Y4AsSe3 (Cmmm)
functional: r2SCAN meta-GGA
computed band-gap energy: 0.00 eV

CaAg2Te2 (Pnma)
functional: HSE06 hybrid DFT
computed band-gap energy: 1.41 eV

SrCu2SnSe4 (Ama2)
functional: HSE06 hybrid DFT
computed band-gap energy: 1.46 eV

CuHf2N3 (R-3m)
functional: HSE06 hybrid DFT
computed band-gap energy: 2.39 eV

Ni3TeO6 (R3), on the r2SCAN+U structure
functional: HSE06 hybrid DFT
computed band-gap energy: 3.34 eV
measured: band gap 2.6 eV (single crystal, optical transmittance)

PaSnCl6 (R-3)
functional: HSE06 hybrid DFT
computed band-gap energy: 3.10 eV

Gd3TiO6 (R-3)
functional: r2SCAN+U
computed band-gap energy: 1.69 eV

half-Heusler LiInSi
functional: HSE06 hybrid DFT
computed band-gap energy: 0.52 eV

Ag2Cr2VS6 (C2/m)
functional: HSE06 hybrid DFT
computed band-gap energy: 1.14 eV

PdAu3Zn6 (P21/m)
functional: r2SCAN meta-GGA
computed band-gap energy: 0.00 eV

Hf2VS4Te2 (C2/m), two-dimensional (2D) nanosheet, 1 layer
functional: HSE06+D3(BJ)
computed band-gap energy: 0.00 eV

RbLiHgTe2 (I-4m2), on the lattice of CsLiHgTe2
functional: HSE06 hybrid DFT
computed band-gap energy: 1.39 eV

HfS3 (P2_1/m), +3.6% shear strain between [100] and [010]
functional: TASK
computed band-gap energy: 1.77 eV
measured: unstrained HfS3 (ZrSe3 type, P21/m): optical gap 1.95 eV (diffuse reflectance spectroscopy)

CaSc2O4 (Fd-3m)
functional: r2SCAN-L
computed band-gap energy: 3.94 eV

Cu2InAlS4 (I-42m)
functional: HSE06 hybrid DFT
computed band-gap energy: 1.79 eV

Ga3AlN2As2 (R3m), on the lattice of Ga3AlN2P2
functional: HSE06 hybrid DFT
computed band-gap energy: 0.00 eV

Sc2S2Se (Immm), (100) surface, 7.4 Å film
functional: HSE06 hybrid DFT
computed band-gap energy: 2.12 eV

RbAgSeCl6 (P312)
functional: HSE06 hybrid DFT
computed band-gap energy: 3.26 eV

RbMg4AsP2 (P4/mmm)
functional: HSE06 hybrid DFT
computed band-gap energy: 1.75 eV

NiPtS2 (Pmna)
functional: r2SCAN meta-GGA
computed band-gap energy: 0.11 eV

Ca2V2O7 (P-1), +1% biaxial strain in the (001) plane
functional: HSE06 hybrid DFT
computed band-gap energy: 4.51 eV
measured: unstrained Ca2V2O7 (P-1): band gap 2.67 eV (powder, UV-visible absorption edge)

Ti2Ir3Ga (P4/mmm)
functional: r2SCAN meta-GGA
computed band-gap energy: 0.00 eV

KGeSb (P6_3mc)
functional: r2SCAN+SOC
computed band-gap energy: 0.44 eV

BaSrPt2Ga4 (Amm2)
functional: r2SCAN meta-GGA
computed band-gap energy: 0.00 eV

CaIn2B2O7 (R32), at 2 GPa
functional: HSE06 hybrid DFT
computed band-gap energy: 4.41 eV

FeRh2In (P4/mmm), at 3 GPa
functional: HSE06 hybrid DFT
computed band-gap energy: 0.00 eV

stannite-type Ag2ZnSnS4
functional: HSEsol
computed band-gap energy: 1.30 eV

Co8MnS8 (Fm-3m)
functional: r2SCAN meta-GGA
computed band-gap energy: 0.00 eV

SrCuGa (P6_3/mmc)
functional: HSE06 hybrid DFT
computed band-gap energy: 0.00 eV

quartz-type BPO4 (P3_121)
functional: DD-r2SCANH
computed band-gap energy: 11.81 eV

Sr4Fe4O11 (Pnnm)
functional: r2SCAN+U
computed band-gap energy: 0.27 eV

CsSrNbSe4 (P2_1/m)
functional: HSE06 hybrid DFT
computed band-gap energy: 2.46 eV